We ran spin-polarised G₀W₀@r²SCAN (with PBE+U's spin-orbit coupling added) on perovskite CoMgH3 (start: r²SCAN) and found that its band gap by G0W0 from r2SCAN with spin-orbit coupling is 1.71 eV, its splitting of the conduction edge between the spins by G0W0 from r2SCAN with spin-orbit coupling is 0.00 eV and its margin from the conduction edge up to the lowest empty d level by G0W0 from r2SCAN with spin-orbit coupling is 0.00 eV. When PbTiF6 (Fm-3m) is calculated with r²SCAN+U, the volume is 20.2 Å³/atom. We ran PBE0@PBE on zinc blende ZnO and found that its calculated band gap is 3.16 eV. When ZnO (F-43m) is measured, the band gap is 3.27 eV (zinc blende). When Al2SrTe4 (I422) is calculated with r²SCAN+rVV10, the lowest optical vibration at Γ is 40 cm⁻¹ and the highest vibration at Γ, with the longitudinal shift is 354 cm⁻¹. We ran DFT-PBE on BaSrTi2O6 (I4mm) (-1.2% biaxial strain in the (001) plane) (remark: doubtful) and found that its hole mass (harmonic mean over directions) is 1.246 m_e. We ran PET-MAD, quasi-harmonic to first order (on a structure that the potential relaxed and DFT didn't) on TiThO4 (I41/amd) and found that its mean linear thermal expansion at 300 K by a learned potential is 0.8 10⁻⁶/K, its mean linear thermal expansion from 300 to 1000 K by a learned potential is 1.7 10⁻⁶/K, its mean Grüneisen parameter at 300 K by a learned potential is 0.17, its thermal expansion along a at 300 K by a learned potential is -0.7 10⁻⁶/K, its thermal expansion along b at 300 K by a learned potential is -0.7 10⁻⁶/K and its thermal expansion along c at 300 K by a learned potential is 3.9 10⁻⁶/K. When ZnLu2P2S (R3m) is calculated with hybrid DFT (HSE06), the calculated band gap is 0.69 eV. We ran DFT-PBEsol on cubic zinc telluride (at 0.5 GPa) and found that its lattice constant a is 6.050 Å, its density is 5.790 g/cm³, its mean distance to the nearest neighbour is 2.620 Å, its shortest distance from Zn to its first shell of neighbours is 2.620 Å, its longest distance from Zn to its first shell of neighbours is 2.620 Å and its change in volume is -0.933 %. Measurements on ZnTe (sphalerite, F-43m) at ambient pressure find a = 6.104 Å. Measurements on ZnTe (zincblende, F-43m) at ambient pressure find a density of 5.636 g/cm³. When P substituting for S in Li2Mg3As2S (P4/mmm) (1 in 4) is calculated with DFT-PBE (remark: doubtful), the substitution energy is 1.82 eV. We ran r²SCAN+rVV10 on germanium tetrachloride (GeCl4) (P21/c) and found that its density is 2.53 g/cm³, its energy above competing phases is -336 meV/atom and its cohesive energy is 3.02 eV/atom. When antiperovskite Ni3CdC (Pm-3m) is calculated with DFT-PBEsol, the density is 9.048 g/cm³, the mean distance to the nearest neighbour is 2.061 Å, the lattice constant a is 3.806 Å and the mean distance from the C site to its 6 nearest neighbours is 1.903 Å. In experiments on it, a = 3.844 Å (cubic anti-perovskite). We ran DFT (r2SCAN) on MoCuBeB2 (I-4m2) and found that its formation energy is -0.19 eV/atom. We ran DFT-PBE on Ba2SiOS3 (P21/m) and found that its density is 3.90 g/cm³, its energy above competing phases is 97 meV/atom and its cohesive energy is 4.88 eV/atom. When PdAgNa5F8 (Immm) is calculated with DFT (r2SCAN), the density is 4.02 g/cm³, the energy above competing phases is 52 meV/atom and the cohesive energy is 3.67 eV/atom. We ran DFT (r2SCAN) on CuIr2Te4 (P2/m) and found that its density is 10.08 g/cm³, its energy above competing phases is 79 meV/atom, its cohesive energy is 4.11 eV/atom and its states at Fermi level is 0.24 per eV per atom. We ran DFT (r2SCAN) on Eu2ZnSb2 (Pmmn) and found that its density is 6.80 g/cm³, its energy above competing phases is 7 meV/atom, its cohesive energy is 3.19 eV/atom and its states at Fermi level is 0.26 per eV per atom. We ran DFT (r2SCAN) on MnLaSiF (R-3m) and found that its largest atomic moment is 3.84 μB, its magnetisation is 0.00 T, its size of the spin polarisation at Fermi level is 0.0 % and its lead of parallel spins over the best other order is -183 meV per magnetic atom. When Al3PtGd (I4mm) is calculated with DFT (r2SCAN), the density is 7.48 g/cm³, the cohesive energy is 4.97 eV/atom and the states at Fermi level is 0.42 per eV per atom. When BiAuBa (P63/mmc) is calculated with DFT (r2SCAN), the volume is 33.0 Å³/atom. In the lab, it shows a volume of 31.84 Å³/atom (diffraction). When B1 strontium telluride is calculated with PET-OMAD-S (machine-learned potential), the shear modulus (Hill average) is 20.38 GPa, the Young's modulus (Hill average) is 50.55 GPa, the elastic constant C11 is 80.72 GPa, the elastic constant C12 is 8.35 GPa, the elastic constant C44 is 13.60 GPa and the Poisson's ratio (Hill average) is 0.241. We ran DFT (r2SCAN) on rock salt calcium selenide and found that its mean electron effective mass is 0.40 m_e. When MgLi3Si2 (R3m) is calculated with anisotropic Eliashberg theory in PBEsol, the superconducting temperature by anisotropic Eliashberg theory is 0.0 K. When ordered AlAs0.5P0.5 (P3m1) (1 + 1 superlattice) is calculated with PW91 (remark: doubtful), the mean electron effective mass is 0.33 m_e. When Fe4Co4Rh (P4/mbm) is calculated with DFT (r2SCAN), the formation energy is -0.18 eV/atom.